[GFN1-xTB (tight binding)] 2H-SiC, (10-10) biaxial strain, ε = -2.25% (remark: without LO-TO splitting): highest zone-center phonon frequency = 766 cm⁻¹ [experimental value: unstrained SiC (3-layer polytype, F-43m): highest zone-centre phonon 795 cm⁻¹ (Raman)]
[PET-OMat-S (machine-learned potential)] delafossite CuRhO2: volume = 12.0 Å³ per atom [experimental value: volume 11.71 Å³/atom (diffraction)]
[DFT-PBEsol] rutile IrO2, (001) biaxial strain, ε = +1.6%: lattice constant a = 4.543 Å, lattice constant c = 3.120 Å, density = 11.56 g/cm³, mean distance to the nearest neighbour = 1.972 Å, shortest distance from O to its first shell of neighbours = 1.972 Å, longest distance from O to its first shell of neighbours = 1.993 Å [experimental value: unstrained IrO2 (P42/mnm): density 11.7 g/cm³; unstrained IrO2 (rutile, P42/mnm): a = 4.49, c = 3.14 Å]
[PET-MAD-S 1.6 (machine-learned potential)] ScInN2 (P3m1), (0001) biaxial strain, ε = -1%: energy relative to the unstrained cell = 1.741 meV/atom, mean in-plane stress, positive in tension = -1.914 GPa
[DFT (r2SCAN)] Sn4S5Te3 (Cm) (remark: doubtful: it includes the strain energy of another functional's geometry): formation energy = -0.31 eV per atom
[DFT (r2SCAN)] Ra2Pd2Ag (Immm): net magnetic moment = 0.00 μB per atom
[DFT (r2SCAN)] Pd3TlH (Pm-3m): volume = 13.7 Å³ per atom
[hybrid DFT (HSE06)] Ba3CeAcO6 (P3m1): theoretical least direct gap = 1.40 eV
[DFT (r2SCAN)] TiTa8 (I4/mmm): density = 15.40 g/cm³, cohesive energy = 7.56 eV/atom, states at Fermi level = 1.52 per eV per atom
[r2SCAN+rVV10] La2SeCl2F2 (R-3m): density = 4.91 g/cm³, energy above competing phases = 24 meV/atom, cohesive energy = 5.61 eV/atom
[PBE0] LaB3C3 (Pm-3n): band gap by PBE0 = 1.98 eV
[DFT (LDA)] YLuCo6B4 (P6/mmm): volume = 10.2 Å³ per atom
[DFT (r2SCAN)] CaPd2Si2 (I4/mmm): density = 5.900 g/cm³, mean distance to the nearest neighbour = 2.576 Å, lattice constant a = 4.195 Å, lattice constant c = 9.886 Å, mean distance from the Si site to its 5 nearest neighbours = 2.442 Å [experimental value: a = 4.22, c = 9.77 Å]
[DFT (r2SCAN)] CaTiOF4 (P21/c): formation energy = -3.85 eV per atom
[DFT (r2SCAN)] Pd2FeAl (I4/mmm): largest atomic moment = 3.25 μB, magnetisation = 0.00 T, size of the spin polarisation at Fermi level = 0.0 %, lead of parallel spins over the best other order = -20 meV per magnetic atom
[SevenNet-l3i5+D3(BJ) (machine-learned potential)] Sn4S7Se (Cm): volume = 23.1 Å³ per atom
[DFT (r2SCAN)] Cu3Zr2F17 (R-3m): net magnetic moment = 0.00 μB per atom
[DFT (r2SCAN)] NbVF6 (Fm-3m): volume = 16.2 Å³ per atom
[r2SCAN+rVV10] chalcopyrite CuAlS2 (I-42d), (101) surface: surface semilocal ionisation energy = 5.58 eV, surface semilocal electron affinity = 3.35 eV
[r2SCAN+D3(BJ)] alpha-TiCl3, two-dimensional crystal, 2 layers thick (remark: doubtful: the reference from which the result counts may be unsound): cleavage energy = 0.08 J/m²
[DFT-PBEsol] AgCuSn2 (P-3m1): lowest optical phonon at the zone centre (negative if imaginary) = 98.15 cm⁻¹
[DFT (LDA)] Ga2ScAlAs4 (Pc), 2 + 2 superlattice: theoretical band gap = 0.56 eV
[DFT (LDA)] LuZnSn (F-43m) (remark: without LO-TO splitting): highest zone-center phonon frequency = 187 cm⁻¹
[hybrid DFT (HSE06)] SbBr4Cl (C2/m): theoretical band gap = 1.75 eV
[DFT (r2SCAN)] scheelite-type YAsO4: formation energy = -2.61 eV per atom
[r2SCAN+rVV10] alpha-SnSe (Pnma): density = 6.04 g/cm³, energy above competing phases = -92 meV/atom, cohesive energy = 3.56 eV/atom [experimental value: density 6.18 g/cm³ (orthorhombic distorted rock salt, 300 K), cohesive energy 619 kJ/mol (heats of formation)]
[DFT (r2SCAN)] ScZnPS (P3m1): density = 3.72 g/cm³, energy above competing phases = 25 meV/atom, cohesive energy = 4.27 eV/atom
[hybrid DFT (HSE06)] Bi2InO3I3 (Pmmn): theoretical band gap = 1.86 eV
[DFT (r2SCAN)] K2PtCl6-type Tl2ZrCl6: hole mass in the heaviest direction = 1.90 mₑ, holes' distance to the next band at their edge = 0.09 eV, mean mass of the heavier carrier = 2.32 mₑ, ratio of the heavier carrier's mean mass to the lighter one's = 1.22
[DFT-PBEsol] vacancy-ordered double perovskite Cs2SnCl6: volume = 30.8 Å³ per atom [experimental value: volume 30.97 Å³/atom (diffraction)]
[MACE-MPA-0 (machine-learned potential)] Ti4C3N (R-3m), neutral vacancy on the nitrogen sublattice (VN), 32-atom simulation cell, with respect to the elemental phases: formation energy = 2.67 eV
[GFN1-xTB (tight binding)] SiSn (P63mc), (0001) biaxial strain, ε = +1.5%: energy relative to the unstrained cell = 4.362 meV/atom, mean in-plane stress, positive in tension = 1.670 GPa